Computed values

Calculations on C6H6CoNO3P (space group P-1, no. 2) with HSE06 yield a calculated minimum direct band gap of 4.05 eV.

With r²SCAN+rVV10, we obtain for K3BiTe3 (space group P213, no. 198) a calculated minimum direct band gap of 1.78 eV and a bandgap calculated with spin–orbit coupling (SOC) of 1.33 eV.

With HSE06, we obtain for Rb2KPaS4 (space group P2/m, no. 10) a calculated minimum direct band gap of 2.98 eV, a bandgap calculated with spin–orbit coupling (SOC) of 2.53 eV and a calculated smallest direct gap including spin–orbit coupling (SOC) of 2.76 eV.

Calculations on CdAlSbS (space group R3m) with HSE06 yield a calculated minimum direct band gap of 1.05 eV, a bandgap calculated with spin–orbit coupling (SOC) of 0.84 eV and a calculated smallest direct gap including spin–orbit coupling (SOC) of 0.84 eV.

Calculations on (NH4)2MnCl4·2H2O (space group I-42m, no. 121) with r²SCAN+U+rVV10 yield a calculated minimum direct band gap of 4.39 eV.

Calculations on C32H36N8O2Tl2 (space group P-1, no. 2) with HSE06 yield a calculated minimum direct band gap of 5.41 eV, a bandgap calculated with spin–orbit coupling (SOC) of 5.38 eV and a calculated smallest direct gap including spin–orbit coupling (SOC) of 5.38 eV.

Calculations on BN (space group P63/mmc) with HSE06 yield a calculated minimum direct band gap of 5.18 eV. Experiment gives BN (hexagonal (layered), P63/mmc) a smallest direct gap of 6.42 eV (film, 300 K, photocurrent excitation spectroscopy).

With HSE06, we obtain for C16H13NO5S2Se (space group P21, no. 4) a calculated minimum direct band gap of 3.80 eV and a bandgap calculated with spin–orbit coupling (SOC) of 3.72 eV.

With r²SCAN, we obtain for KCrSe2 (space group R-3m, no. 166) a calculated minimum direct band gap of 1.58 eV.

Calculations on Pb2ZnO2Br2 (space group C2/m, no. 12) with HSE06 yield a calculated minimum direct band gap of 3.37 eV, a bandgap calculated with spin–orbit coupling (SOC) of 2.97 eV and a calculated smallest direct gap including spin–orbit coupling (SOC) of 3.12 eV.

With r²SCAN+rVV10, we obtain for Cs3AlBi2 (space group C2/m, no. 12) a calculated minimum direct band gap of 0.85 eV.

Calculations on SrCaSeS (space group R3m, no. 160) with HSE06 yield a calculated minimum direct band gap of 3.85 eV, a bandgap calculated with spin–orbit coupling (SOC) of 2.98 eV and a calculated smallest direct gap including spin–orbit coupling (SOC) of 3.77 eV.

Calculations on Li2AgF6 (space group P42/mnm, no. 136) with PBE0 yield a calculated minimum direct band gap of 3.12 eV, a ρ of 3.78 g/cm³ and an energy above the lowest-energy combination of other phases of 51 meV atom⁻¹.

Calculations on LiCuCo3O8 (space group C2/m, no. 12) with HSE06 yield a calculated minimum direct band gap of 0.68 eV.

With HSE06, we obtain for C38H28N2O8 (space group P-1, no. 2) a calculated minimum direct band gap of 3.49 eV and a bandgap calculated with spin–orbit coupling (SOC) of 3.49 eV.

Calculations on KRhAs2O7 (space group P-1, no. 2) with HSE06 yield a calculated minimum direct band gap of 3.51 eV and a bandgap calculated with spin–orbit coupling (SOC) of 3.44 eV.

Calculations on C11H17NO5 (space group P21, no. 4) with HSE06 yield a calculated minimum direct band gap of 5.13 eV and a bandgap calculated with spin–orbit coupling (SOC) of 5.12 eV.

Calculations on CsAgTcBr6 (space group P312) with HSE06 yield a calculated minimum direct band gap of 2.21 eV.

With HSE06, we obtain for NaBaCuO2 (space group P2/c, no. 13) a calculated minimum direct band gap of 3.84 eV and a bandgap calculated with spin–orbit coupling (SOC) of 3.70 eV.

Calculations on MoSi2 (space group P6222, no. 180) with HSE06 yield a calculated minimum direct band gap of 0.53 eV.

With r²SCAN+rVV10, we obtain for C28H36N2O4S2 (space group P-1, no. 2) a calculated minimum direct band gap of 2.34 eV.

With HSE06, we obtain for Ho2GeO5 (space group P21/c, no. 14) (remark: 4f levels left out) a calculated minimum direct band gap of 5.62 eV and a bandgap calculated with spin–orbit coupling (SOC) of 5.60 eV.

With HSE06, we obtain for C12H16N4O6S (space group P21) a calculated minimum direct band gap of 4.37 eV and a bandgap calculated with spin–orbit coupling (SOC) of 4.34 eV.

With HSE06, we obtain for Li3NbO4 (space group C2/m, no. 12) a calculated minimum direct band gap of 5.98 eV.

With HSE06, we obtain for TlNiF6 (space group R-3, no. 148) a calculated minimum direct band gap of 3.39 eV.

With GW (G0W0 from r²SCAN), we obtain for antifluorite K2PtCl6 a calculated minimum direct band gap of 4.18 eV, a QP weight at the VBM of 0.77, a quasi-particle pole strength at the conduction band bottom of 0.79, a bandgap calculated with spin–orbit coupling (SOC) of 4.05 eV and a calculated smallest direct gap including spin–orbit coupling (SOC) of 4.05 eV.

With HSE06, we obtain for Au2SbS2 (space group C2/m) a calculated minimum direct band gap of 1.78 eV.

Calculations on MoN2 (space group P-6m2) with HSE06 yield a calculated minimum direct band gap of 1.77 eV and a bandgap calculated with spin–orbit coupling (SOC) of 1.19 eV.

Calculations on olivine-type Mg2GeS4 with HSE06 yield a calculated minimum direct band gap of 3.61 eV and a bandgap calculated with spin–orbit coupling (SOC) of 3.49 eV.

With HSE06, we obtain for SrMg3SnN4 (space group I41/a, no. 88) a calculated minimum direct band gap of 2.58 eV, a bandgap calculated with spin–orbit coupling (SOC) of 2.57 eV and a calculated smallest direct gap including spin–orbit coupling (SOC) of 2.57 eV.

Calculations on Li5Cr2V3O10 (space group P-1, no. 2) with HSE06 yield a calculated minimum direct band gap of 2.80 eV.

With HSE06, we obtain for Nb2WSe4S2 (space group P3m1, no. 156) a calculated minimum direct band gap of 0.31 eV.